When MgAl2S4 (Pnma) is measured, the optical gap is 4.33 eV (at 13 K, by optical absorption, on a single crystal).
Q: What does DFT-HSE06 give for MgAl2S4 (space group I-4)?
A: The calculated band gap is 4.44 eV.

Q: What does DFT-r2SCAN give for Sr2Pd3Ga4Sn (space group P-4m2)?
A: The calculated band gap with spin-orbit coupling is 0.00 eV.

Q: What does DFT-r2SCAN give for CoAsTe (space group Pbca)?
A: The energy above hull is 0.0 meV/atom, the cohesive energy is 3.51 eV/atom, the density is 7.96 g/cm³ and the formation energy with spin-orbit coupling is -0.218 eV/atom.

Task: estimate the r2SCAN + spin-orbit coupling result for holes in Sr3In2P4 (space group Pnnm) (remark: The undoped crystal's own electrons and holes change the coefficient by 10 μV/K or more up to 10¹⁸ per cm³ at 900 K, and the second set's often at heavier doping and lower temperature too. Those values hang on the gap, and on giving electrons and holes the same relaxation time. r2SCAN usually makes a gap too narrow. HSE06 gives these bands a gap of 1.33 eV).
Answer: Seebeck coefficient at 900 K (doping 1e+18 per cm³) 606 μV/K, Seebeck coefficient at 900 K (doping 1e+19 per cm³) 444 μV/K, Seebeck coefficient at 900 K (doping 1e+20 per cm³) 256 μV/K and Seebeck coefficient at 900 K (doping 1e+21 per cm³) 106 μV/K

Experimentally, the (100) surface of Al (Fm-3m) has a work function of 4.2 eV (fcc, single crystal, (100) face).
Q: What does DFT-r2SCAN give for the (100) surface of Al (aluminium) (Al-terminated, with Al beneath)?
A: The work function is 4.33 eV.

Task: estimate the DFT-PBEsol result for ScAlN2 (space group Pca21).
Answer: mean electron effective mass 0.81 electron masses

Task: estimate the r2SCAN+rVV10 result for Yb2SI2 (space group R-3m).
Answer: electrons per atom (filled shells, Yb 5d) 1.6, electrons per atom (filled shells, Yb 4f) 13.9, band centre from the valence band top (filled shells, Yb 4f) -0.17 eV, electrons per atom (filled shells, S 3p) 4.6, band centre from the valence band top (filled shells, S 3p) -4.77 eV and electrons per atom (filled shells, I 5p) 5.2

Task: estimate the DFT-r2SCAN result for BaSrPt2Sn4 (space group Amm2).
Answer: states at the Fermi level per eV per atom of its element (Ba 5d) 0.35, states at the Fermi level per eV per atom of its element (Sr 4d) 0.28, states at the Fermi level per eV per atom of its element (Pt 5d) 0.20, states at the Fermi level per eV per atom of its element (Sn 5s) 0.051 and states at the Fermi level per eV per atom of its element (Sn 5p) 0.36

Q: What does r2SCAN+rVV10 give for K2Cu2ThSe4 (space group C2/m)?
A: The volume is 25.3 Å³ per atom.

Task: estimate the r2SCAN+rVV10 result for BaGe2Te4 (space group I4/m).
Answer: electrons per atom (filled shells, Ba 5p) 6.0, band centre from the Fermi level (filled shells, Ba 5p) -14.53 eV, electrons per atom (filled shells, Ge 4s) 1.7, band centre from the Fermi level (filled shells, Ge 4s) -8.48 eV, electrons per atom (filled shells, Ge 4p) 2.3 and electrons per atom (filled shells, Te 5s) 1.8

Task: estimate the DFT-r2SCAN result for Heusler Ni2TaAl.
Answer: states at Fermi level with spin-orbit coupling 0.53 per eV per atom and cohesive energy with spin-orbit coupling 5.53 eV/atom

Task: estimate the HSE06 + spin-orbit coupling result for electrons in SrNbO2N (space group Ima2).
Answer: highest power factor over relaxation time (300 K) 9.2 ×10¹⁰ W/(m K² s), highest power factor over relaxation time (600 K) 24 ×10¹⁰ W/(m K² s) and highest power factor over relaxation time (900 K) 41 ×10¹⁰ W/(m K² s)

Q: What does HSE06+BSE give for Cs2PdH4 (space group I4/mmm)?
A: The energy of the lowest bright exciton is 2.703 eV.

Task: estimate the Meep, on r2SCAN result for Ti3Fe5P4 (space group Pm).
Answer: wire-grid extinction ratio at 365 nm 28.1 dB and wire-grid transmittance at 365 nm 65 %

Q: What does HSE06 + spin-orbit coupling give for half-Heusler ScNiBi?
A: The undoped Seebeck coefficient (300 K) is 33 μV/K, the undoped Seebeck coefficient (600 K) is -3 μV/K and the undoped Seebeck coefficient (900 K) is -14 μV/K.

Task: estimate the DFT-r2SCAN result for CuInSeS (space group R3m).
Answer: mean phonon frequency 156 cm-1, Debye temperature of the mean phonon frequency 299 K, widest phonon gap 31 cm-1, zero point energy 29.0 meV/atom and isochoric specific heat at 298 K 0.325 J/(g K)

Q: What does DFT-r2SCAN give for K5AgO2Te (space group P4/mmm)?
A: The formation energy is -1.15 eV per atom.

Q: What does DFT-r2SCAN give for body-centered cubic vanadium metal?
A: The mean linear thermal expansion (1000 K) is 9.7 ppm/K and the mean linear thermal expansion (1300 K) is 10.0 ppm/K.

Q: What does DD-RSH-CAM give for an O vacancy defect in Sn3O4 (tritin tetraoxide) (space group P42/mbc) (site 8g at 0.33 0.83 0.25)?
A: The transition level above valence band (-1/-2) is 2.62 eV and the transition level below conduction band (-1/-2) is 0.29 eV.

Q: What does r2SCAN+U give for Na2CaCoCl6 (space group R3)?
A: The effective density of valence states at 300 K is 7.8e+20 per cm³, the distance to the next valence band of its spin is 0.00 eV and the distance to the valence top of the other spin is 0.03 eV.

Q: What does DFT-r2SCAN give for ZrPd7Ga2 (space group I4/mmm)?
A: The reflectance (450 nm) is 58 %, the reflectance (550 nm) is 61 %, the reflectance (633 nm) is 60 % and the reflectance (650 nm) is 59 %.

Task: estimate the DFT-r2SCAN result for Y4Ni2Ag5 (space group P2/m).
Answer: width of hyperbolic range 0.00 eV and mean interband ε2 from 800 to 2500 nm 35

Q: What does DFT-PBEsol give for Cd4MnS4Se (space group I-4) (spins alternating (101) planes)?
A: The calculated band gap is 0.73 eV.

Q: What does r2SCAN shifted to the HSE06 gap give for CaP2N4 (space group Cc)?
A: The refractive index at long wavelengths is 2.01, the electronic permittivity is 4.03, the refractive index at 589 nm is 2.04, the birefringence at long wavelengths is 0.068, the birefringence at 589 nm is 0.073 and the Abbe number is 42.

Task: estimate the DFT-PBEsol result for Y2HfN (space group Immm) (on the lattice of Sc2HfN).
Answer: lowest optical phonon at the zone centre (negative if imaginary) 131.3 cm⁻¹

Q: What does TM give for the (001) surface of YScO3 (space group Pnma) (10.8 Å film) (remark: doubtful: it includes the strain energy of another functional's geometry)?
A: The surface energy is 1.63 J/m².

Task: estimate the r2SCAN+rVV10 result for La4NiSb5 (space group P1).
Answer: net magnetic moment 0.00 μB per atom

Q: What does DFT-r2SCAN give for Ca2AgZn6 (space group Fm-3m) (remark: elastically unstable)?
A: The elastic constant (C11) is 102 GPa, the elastic constant (C12) is 36.9 GPa and the elastic constant (C44) is -8.8 GPa.

Q: What does GW (G0W0@HSE06) give for wolframite-type scandium orthotantalate (-1.2% uniaxial strain along [010])?
A: The calculated band gap is 6.50 eV.

Task: estimate the r2SCAN+rVV10 result for Sr2La4Sb3O2 (space group I4/mmm).
Answer: colour CIELAB (L*) 59, colour CIELAB (a*) -3, colour CIELAB (b*) -12 and colour CIELAB (C*) 12

Task: estimate the DFT-HSE06 result for Fe4Cu5 (space group I4/mmm) (remark: doubtful: it relaxed to a cell whose proportions differ from the given one's by over 8%).
Answer: calculated band gap 0.00 eV

Q: What does r2SCAN+rVV10 shifted to the HSE06 gap give for BiRhBr6 (space group C2)?
A: The calculated onset above band gap is 0.28 eV, the onset of direct absorption at 10 per μm is 3.19 eV, the direct absorption at 589 nm is 0.00 per μm and the efficiency of an ideal solar cell 0.5 μm thick by direct absorption is 9.8 %.